Computed values

r2SCAN+SOC run on Au5Rb in No. 191 finished: mean atomic volume = 22 A^3/atom; vs experiment: volume 21.30 Å³/atom (diffraction)
r2SCAN+D3(BJ)-ATM run on delafossite CuO2Y in No. 166 finished: mean atomic volume = 15 A^3/atom
DFT-r2SCAN run on Ga6O12Sr4Te in No. 217 finished: mean atomic volume = 19 A^3/atom
DFT-r2SCAN run on Fe2CoRh in Fm-3m finished: mean atomic volume = 13 A^3/atom
DFT-r2SCAN run on AlRuTi in No. 38, +1.5% uniaxial strain along [001] finished: mean atomic volume = 15 A^3/atom
DFT-PBEsol run on CaO6Sn2Sr in No. 31 finished: mean atomic volume = 13 A^3/atom
BEEF-vdW run on cubic cobalt diselenide finished: mean atomic volume = 17 A^3/atom; vs experiment: volume 16.76 Å³/atom (diffraction)
DFT-HSE06 run on Ag2CuFr3P2 in No. 12 finished: mean atomic volume = 33 A^3/atom